Simulation summary

Within hybrid DFT (HSE06), Rb2VOF5 (space group I4mm) is found to have a calculated lowest direct bandgap of 4.99 eV and a calculated E_g (with SOC) of 4.93 eV.

KTl3F6 (space group P21/c) was studied in hybrid DFT (HSE06), where its calculated lowest direct bandgap equals 4.30 eV, its calculated E_g (with SOC) equals 4.26 eV and its calculated lowest direct bandgap including spin-orbit interaction equals 4.26 eV.

Within hybrid DFT (HSE06), Ba2Nb2O7 (space group Cmc21) is found to have a calculated lowest direct bandgap of 4.58 eV and a calculated E_g (with SOC) of 4.25 eV.

Within hybrid DFT (HSE06), YAg2AsSe4 (space group P2/m) is found to have a calculated lowest direct bandgap of 0.72 eV, a calculated E_g (with SOC) of 0.31 eV and a calculated lowest direct bandgap including spin-orbit interaction of 0.68 eV.

Within hybrid DFT (HSE06), In2AlAs3 (space group I-4m2) is found to have a calculated lowest direct bandgap of 1.13 eV and a calculated E_g (with SOC) of 1.03 eV.

Ag2SnTe3 (space group Cc) was studied in r2SCAN+rVV10, where its calculated lowest direct bandgap equals 0.15 eV and its calculated E_g (with SOC) equals 0.00 eV. Measurements on Ag2SnTe3 (phase not stated) find a band gap of 0.08 eV (thermal gap, transport).

Within hybrid DFT (HSE06), V3Si2O8 (space group Cmce) is found to have a calculated lowest direct bandgap of 1.77 eV.

Within hybrid DFT (HSE06), Cs2AlHF4 (space group P4/mmm) is found to have a calculated lowest direct bandgap of 6.28 eV and a calculated E_g (with SOC) of 5.57 eV.

Sr4ThN4 (space group C2/m) was studied in hybrid DFT (HSE06), where its calculated lowest direct bandgap equals 0.56 eV, its calculated E_g (with SOC) equals 0.23 eV and its calculated lowest direct bandgap including spin-orbit interaction equals 0.50 eV.

Within rev-vdW-DF2, B1 calcium monotelluride is found to have a calculated lowest direct bandgap of 2.57 eV.

stenonite (Sr2Al(CO3)F5) was studied in hybrid DFT (HSE06), where its calculated lowest direct bandgap equals 7.57 eV and its calculated E_g (with SOC) equals 7.57 eV.

CuMoF6 (space group I4/mmm) was studied in hybrid DFT (HSE06), where its calculated lowest direct bandgap equals 2.38 eV.

Within hybrid DFT (HSE06), Sr3In2As4 (space group C2/c) is found to have a calculated lowest direct bandgap of 1.23 eV and a calculated E_g (with SOC) of 1.20 eV.

Within r2SCAN+rVV10, C5H6AgNO3 (space group P21/c) is found to have a calculated lowest direct bandgap of 3.58 eV.

Pu2F5 (space group C2/c) was studied in r2SCAN+U, where its calculated lowest direct bandgap equals 0.60 eV and its calculated E_g (with SOC) equals 0.64 eV.

Within hybrid DFT (HSE06), RbCoMoCl6 (space group C2) is found to have a calculated lowest direct bandgap of 3.33 eV.

LaEu2TaO6 (space group C2/m) was studied in hybrid DFT (HSE06), where its calculated lowest direct bandgap equals 2.01 eV.

IrPTe (space group Pbca) was studied in hybrid DFT (HSE06), where its calculated lowest direct bandgap equals 1.60 eV, its calculated E_g (with SOC) equals 1.53 eV and its calculated lowest direct bandgap including spin-orbit interaction equals 1.60 eV.

Within hybrid DFT (HSE06), Ag2PdBr4 (space group Cmce) is found to have a calculated lowest direct bandgap of 1.82 eV and a calculated E_g (with SOC) of 1.64 eV.

Cu3ZnInSnO6 (space group P-6c2) was studied in hybrid DFT (HSE06), where its calculated lowest direct bandgap equals 1.85 eV, its calculated E_g (with SOC) equals 1.82 eV, its mass per unit volume equals 6.28 g/cm^3 and its E_compound − E_competing phases equals 8 meV per atom.

SrMoF6 (space group C2/m) was studied in hybrid DFT (HSE06), where its calculated lowest direct bandgap equals 2.30 eV.

Within hybrid DFT (HSE06), C14H12Cl3N5Os (space group C2/c) is found to have a calculated lowest direct bandgap of 2.78 eV, a calculated E_g (with SOC) of 2.75 eV and a calculated lowest direct bandgap including spin-orbit interaction of 2.75 eV.

Within r2SCAN+U+rVV10, CsMgMoCl6 (space group P312) is found to have a calculated lowest direct bandgap of 3.94 eV.

Within hybrid DFT (HSE06), KBiMo2O8 (space group P-3m1) is found to have a calculated lowest direct bandgap of 4.64 eV, a calculated E_g (with SOC) of 4.02 eV and a calculated lowest direct bandgap including spin-orbit interaction of 4.02 eV.

Within DFT (r2SCAN), MoFeGe (space group F-43m) is found to have a calculated lowest direct bandgap of 0.85 eV.

Within hybrid DFT (HSE06), barium zirconium trisulfide (space group C2/m) is found to have a calculated lowest direct bandgap of 0.91 eV and a calculated E_g (with SOC) of 0.88 eV. As measured, BaZrS3 (distorted perovskite, Pnma) has a band gap of 1.85 eV (ceramic, optical measurement) and a band gap of 1.81 eV (ceramic, 300 K, photoluminescence).

Within hybrid DFT (HSE06), C28H24CoN4O10 (space group P-1) is found to have a calculated lowest direct bandgap of 2.78 eV.

V9O21(PO4) (space group I-4) was studied in hybrid DFT (HSE06), where its calculated lowest direct bandgap equals 2.14 eV and its calculated E_g (with SOC) equals 1.86 eV.

YAgTe2 (space group P3m1) was studied in hybrid DFT (HSE06), where its calculated lowest direct bandgap equals 2.41 eV and its calculated E_g (with SOC) equals 1.43 eV.

Cd4Al6O12S (space group I-43m) was studied in GW (G0W0 from r2SCAN), where its calculated lowest direct bandgap equals 5.45 eV, its Z_VBM equals 0.78, its QP weight at the CBM equals 0.84, its calculated E_g (with SOC) equals 5.41 eV and its calculated lowest direct bandgap including spin-orbit interaction equals 5.45 eV.

Within hybrid DFT (HSE06), BaYb2O4 (space group Pnma) is found to have a calculated lowest direct bandgap of 4.56 eV.

Sc2NpPuO8 (space group Cmmm) was studied in hybrid DFT (HSE06), where its calculated lowest direct bandgap equals 2.74 eV.